First-principles data

Crystal, Space group, Case, Functional, Remark, Result, observed
CaInLi2, "Fm-3m, cubic", -, r2SCAN, -, unscreened Drude plasma frequency ħω_p 4.18 eV; first (lowest) plasmon energy 10.80 eV; percentage of solar radiation absorbed by an opaque slab 51 %; visible light transmission (VLT) through a 10 nm film 30 %; mean imaginary dielectric constant ε₂ due to interband transitions at wavelengths of 800 to 2500 nm 9.0, -
BaGe2, Pnma, "N on Ge's site, site 4c at 0.2 0.25 0.46, in the growth that favours it most", r²SCAN with HSE06 band edges, -, defect formation energy at mid-gap 1.70 eV, -
GaRuF6, R-3, -, r2SCAN, -, 1D u_rms(Ga) at 0 K 0.037 Å; 1D u_rms(Ru) at 0 K 0.032 Å; 1D u_rms(F) at 0 K 0.060 Å, -
Al6Ge5, R-3c, "Co substituting for Al, 1 in 24", r2SCAN, -, unit cell dimension a 11.38 Å; unit-cell parameter c 11.65 Å; average distance from the impurity site to the 5 nearest atoms 2.422 Å; ΔV/V (per-atom volumes) -1.177 %, -
BLa, "Cmcm, orthorhombic", -, r²SCAN+rVV10, "metallic, and in good metals electrons carry most of the heat", "B/G 2.56; compressional wave velocity 3.70 km/s; transverse acoustic velocity 1.87 km/s; average speed of sound 2.10 km/s; TD 223 K; κph,min 0.53 W/mK", -
L12 FeNi3, "Pm-3m, cubic", "substitutional aluminum impurity at the iron site, 1/8 substitution", PBEsol, -, substitution energy E_sub -1.4 eV, -
BaCuGa2Pd, "P4/nmm, tetragonal", -, r2SCAN, -, density of states at the Fermi energy 0.47 per eV per atom, -
indium vanadate, "I4_1/amd, tetragonal", -, r²SCAN+rVV10, -, mean atomic volume 12 Å3/atom, InVO4 (Cmcm): volume = 13.53 Å³/atom (diffraction)
ordered Hg0.5Zn0.5Te, "R3m, rhombohedral", -, LAK, -, mean atomic volume 34 Å3/atom, -
Cu4Pb4SSe4Te, "P-1, triclinic", +1.2% (100) biaxial strain, r2SCAN, -, longest Te–X distance (X = first-shell neighbor) 2.692 Å; relative change in the (100) interplanar spacing -1.643 %, -
Ba3F2N2Sr, "Cm, monoclinic", "neutral vacant fluorine site, Wyckoff position 2a at (0.34, 0, 0.13), F-rich limit", r2SCAN, -, unrelaxed E_form 6.39 eV; ΔM_net 1 Bohr magnetons, -
CoPt6W, "C2/m, monoclinic", -, r2SCAN, -, partial DOS of W 5d states at EF per eV and W atom 0.71; partial DOS of Co 3d states at EF per eV and Co atom 0.58; partial DOS of Pt 5d states at EF per eV and Pt atom 0.50, -
1T-Ta2CS2, P-3m1, -, vdW-DF3-opt2, -, formation enthalpy -1.0 eV per atom, -
MoRhTi2, "P4/mmm, tetragonal", -, r2SCAN, -, K0 198 GPa, -
HoPt3, "Pm-3m, cubic", -, r2SCAN, -, interband part of Im ε(ω) at a photon energy of 3 eV 19; interband part of Im ε(ω) at a photon energy of 5 eV 12, -
AgF11Nb2, "Ibam, orthorhombic", -, r2SCAN, -, ⟨V_Bader⟩(Ag) 18.5 Å³; ⟨V_Bader⟩(Nb) 8.7 Å³; ⟨V_Bader⟩(F) 14.6 Å³, -